DFT results

Task: estimate the HSE result for BaCaZr$_{2}$O$_{6}$ [No. 44].
Answer: calculated E$_{g}$^dir 5.31 eV

Q: What does r2SCAN+rVV10 give for C$_{18}$H$_{12}$Lu$_{2}$O$_{14}$ [No. 2]?
A: The calculated E$_{g}$^dir is 3.30 eV.

Task: estimate the HSE result for MgCdSe$_{4}$ [No. 14].
Answer: calculated E$_{g}$^dir 2.07 eV

Q: What does GW (G₀W₀@r2SCAN) give for AuAsO$_{4}$ [No. 15]?
A: The calculated E$_{g}$^dir is 4.35 eV, the quasiparticle weight at the valence band maximum is 0.75, the Z$_{CBM}$ is 0.77, the bandgap calculated with spin–orbit coupling (SOC) is 4.32 eV and the calculated direct band gap with SOC is 4.37 eV.

Q: What does HSE give for NiSiSe [No. 29]?
A: The calculated E$_{g}$^dir is 0.85 eV and the bandgap calculated with spin–orbit coupling (SOC) is 0.34 eV.

Task: estimate the r2SCAN+rVV10 result for C$_{3}$H$_{7}$KN$_{8}$O$_{4}$ [No. 2].
Answer: calculated E$_{g}$^dir 3.36 eV

Task: estimate the r²SCAN result for AgRuF6 [R-3].
Answer: calculated E$_{g}$^dir 1.03 eV

Task: estimate the r²SCAN result for LaTaON$_{2}$ [No. 14].
Answer: calculated E$_{g}$^dir 1.21 eV and bandgap calculated with spin–orbit coupling (SOC) 1.16 eV
Experiment gives LaTaON2 (alloy, Imma) a band gap of 2.0 eV (optical measurement). Experiment gives LaTaON2 (monoclinic perovskite, C2/m) a band gap of 1.95 eV (powder, UV-vis diffuse reflectance).

Q: What does HSE give for Rb$_{3}$Pu(AsO$_{4}$)$_{2}$ [No. 12]?
A: The calculated E$_{g}$^dir is 3.32 eV.

Task: estimate the HSE result for MnIn$_{6}$Cl$_{8}$ [No. 148].
Answer: calculated E$_{g}$^dir 3.14 eV

Q: What does r²SCAN give for Ta$_{6}$Si$_{2}$O$_{9}$N$_{2}$ [No. 164]?
A: The calculated E$_{g}$^dir is 0.67 eV.

Q: What does r²SCAN give for Na2MgSn [P63/mmc]?
A: The calculated E$_{g}$^dir is 0.49 eV.

Task: estimate the HSE result for CrPSe$_{3}$S [No. 12].
Answer: calculated E$_{g}$^dir 1.29 eV

Task: estimate the HSE06+D3 result for TlHClF [No. 46].
Answer: calculated E$_{g}$^dir 3.89 eV, density ρ 5.07 g/cm^3 and energy relative to competing phases 35 meV/atom

Task: estimate the HSE result for Cs3LiGe4 [Pnma].
Answer: calculated E$_{g}$^dir 1.61 eV and bandgap calculated with spin–orbit coupling (SOC) 1.61 eV

Q: What does r²SCAN give for LiPu$_{2}$Nb$_{3}$N$_{6}$ [No. 12]?
A: The calculated E$_{g}$^dir is 0.14 eV and the bandgap calculated with spin–orbit coupling (SOC) is 0.08 eV.